With r2SCAN with the coupling to phonons, we obtain for rock-salt titanium(III) nitride a Sommerfeld coefficient γ (r2SCAN, SOC-corrected where applicable) of 3.36 mJ/(mol K²). When it is measured, the Sommerfeld coefficient is 3.3 mJ/(mol K²) (B1, low-temperature specific heat).

Calculations on Ti2GeC MAX phase (space group P63/mmc, #194) (spin-orbit: if heavy) with r2SCAN with the coupling to phonons yield a Sommerfeld coefficient γ (r2SCAN, SOC-corrected where applicable) of 5.43 mJ/(mol K²). When it is measured, the Sommerfeld coefficient is 4.8 mJ/(mol K²) (at low temperatures, from the heat capacity).